[r²SCAN] Na3Tl3SnO8 (R-3m): atomic volume = 14 Å³ per atom
[a hybrid's calculation of manganese's light (HSE06 ΔSCF on r²SCAN+U's structure, scaled to measurement)] MgAl2Se2S2 (No. 166): Mn²⁺ photoluminescence (PL) energy = 1.671 eV